Calculated properties

r²SCAN with spin–orbit coupling run on hexagonal La2Ni7 finished: magnetic anisotropy constant = 0.032 MJ/m³, magnetic anisotropy energy = 0.0075 meV per magnetic atom, spin magnetisation = 0.12 T; vs observed: saturation moment per atom 0.06778 μB (polycrystal, in a saturating field, 5 K, magnetisation to 9 T)
r²SCAN with spin–orbit coupling run on FePS (Pmn21) finished: magnetic anisotropy constant = 0.17 MJ/m³, magnetic anisotropy energy = 0.044 meV per magnetic atom
r²SCAN with spin–orbit coupling run on Rb2MnBr4 (I4/mmm) finished: magnetic anisotropy constant = 0.0007 MJ/m³, magnetic anisotropy energy = 0.0010 meV per magnetic atom
r²SCAN with spin–orbit coupling run on FeCoPdPt (I-4m2) finished: magnetic anisotropy constant = 7.15 MJ/m³, magnetic anisotropy energy = 1.2 meV per magnetic atom, magnetic anisotropy field = 14 T, magnetic hardness parameter = 2.32, bound on the energy product = 332 kJ/m³, spin magnetisation = 1.29 T